First-principles data

crystal & space group & case & functional & atomic volume [Å³/atom] & expt. \\
\hline
BaIr$_2$BAs & I4mm & - & r2SCAN & 19.4 & - \\
Ti3Pt2Ga2 & C2/m & - & r2SCAN & 15.7 & - \\
Ag$_6$In$_3$Al & P2$_1$/m & - & r2SCAN & 18.8 & - \\
VMnRuAl & P4mm & - & r2SCAN & 13.6 & - \\
SrNi$_2$Ir & Pmmn & - & r2SCAN & 19.5 & - \\
Th2AlSi2 & Immm & - & r2SCAN & 22.3 & - \\
ε-tantalum mononitride & P$\bar{6}$2m & (0001) plane strained biaxially by -0.8% & HSE06 & 11.1 & unstrained TaN (P-62m): volume 11.34 Å³/atom (diffraction) \\
Lu$_{0.5}$Sc$_{1.5}$O$_3$ & Ia$\bar{3}$ & randomly mixed alloy & r2SCAN & 12.4 & - \\
ScMgGa$_2$ & Cmcm & - & r2SCAN & 19.4 & - \\
In$_5$SnSb$_3$Te & P1 & - & r2SCAN & 35.8 & - \\
Cs4PbCd3Cl12 & Im-3m & - & r2SCAN+rVV10 & 30.1 & - \\
W$_2$RuPt & I4/mmm & - & vdW-DF3-opt1 & 14.9 & - \\
Nb3S & Pm-3n & - & GFN1-xTB (tight binding) & 18.8 & - \\
WMoC$_2$ & Amm2 & - & PBEsol & 10.2 & - \\
Sr$_4$AuIn$_3$ & Pmm2 & - & r2SCAN+rVV10 & 33.4 & - \\
zinc diiodide (ZnI$_2$) & R$\bar{3}$m & - & optB88-vdW & 33.5 & - \\
CaLa$_2$Au & P4mm & - & r2SCAN & 32.4 & - \\
N$_3$S$_4$O$_2$F & P2$_1$/c & - & r2SCAN+rVV10 & 15.7 & - \\
TiV3In2Si2 & P3m1 & - & r2SCAN+D3(BJ) & 16.9 & - \\
Nb2O2F3 & C2/c & - & r2SCAN & 12.9 & volume 12.79 Å³/atom (296 K, diffraction) \\
CuMoO4 & I41md & - & r2SCAN+U & 10.9 & CuMoO4 (P-1): volume 12.68 Å³/atom (diffraction) \\
B2 ScAg & - & - & MACE-MPA-0 (a learned potential that was trained on PBE), at its own relaxed structure and not DFT's & 20.4 & volume 19.86 Å³/atom (diffraction) \\
olivine-type Mn$_2$GeSe$_4$ & - & - & r2SCAN & 23.5 & volume 23.35 Å³/atom (diffraction) \\
BaSrLuAsO$_6$ & F$\bar{4}$3m & - & r2SCAN & 13.1 & - \\
SiGe & Pmma & +1.5% biaxial strain in the (010) plane & GFN1-xTB (tight binding) & 23.6 & - \\
ZrSi2O6 & C2/c & - & r2SCAN & 12.8 & - \\
WCoNi$_6$ & P4/mmm & - & r2SCAN & 11.2 & - \\
PtPdCo$_3$ & Imm2 & - & PBEsol & 12.4 & - \\
NaAgS & Cmme & - & SevenNet-0 (machine-learned potential) & 24.8 & - \\
Ti$_4$InC$_2$Se & P$\bar{6}$m2 & - & HSE12 & 13.9 & - \\
Pb2HfZrO6 & P1 & - & PBEsol & 14.2 & - \\
RbLiCrO4 & P63 & - & r2SCAN & 16.4 & volume 16.92 Å³/atom (diffraction) \\